Calculated properties

Crystal & Symmetry & System & Method & Bulk modulus [GPa] & observed \\
\hline
trigonal Ga₂AgLiO₄ & P3̄m1 & - & r²SCAN & 147 & - \\
tetragonal CuRhNiTa & I4̄m2 & - & r²SCAN & 238 & - \\
monoclinic Mg₅Si₂O₈F₂ & P2₁/c & - & r²SCAN & 125 & - \\
monoclinic HfPbCs₂Se₄ & P2/m & - & PET-OMat-S (machine-learned potential) & 32 & - \\
hexagonal Ga₃CaBa₃ & P6₃/mmc & - & r²SCAN & 22 & - \\
CaRuGa2 & P4/mmm & - & SOGGA11 & 76 & - \\
cubic AlIrMnTa & F4̄3m & - & optPBE-vdW & 232 & - \\
tetragonal Pt₃Pd₃Ta₂Mg₄ & P4/mmm & - & PET-OMat-S (machine-learned potential) & 125 & - \\
La8GeSe7 & Fm-3m & - & r²SCAN+rVV10 & 73 & - \\
orthorhombic Co₂Hf₃Si₃ & Cmcm & NSP calculation & r²SCAN & 185 & - \\
trigonal Ag₂CaSe₂ & P3̄m1 & - & r²SCAN & 57 & - \\
ScRuGa5 & P4/mmm & - & r²SCAN & 104 & - \\
tetragonal Al₂CuPd & P4/mmm & - & r²SCAN & 155 & - \\
tetragonal NiIrW₂ & P4/mmm & - & GGA-PBEsol & 319 & - \\
AlTa₄C₃ MAX phase & - & - & PET-OMAD, Reuss's bound at 300 K, on a structure that the potential relaxed and DFT didn't & 219 & bulk modulus 261 GPa (powder, anvil cell compression) \\
orthorhombic CrOCl (chromium(III) oxychloride) & Pmmn & - & r²SCAN+D3, Reuss's bound, as under hydrostatic pressure & 29 & bulk modulus 29 GPa (orthorhombic FeOCl-type layered ambient phase, single crystal, single-crystal x-ray diffraction in diamond anvil cell) \\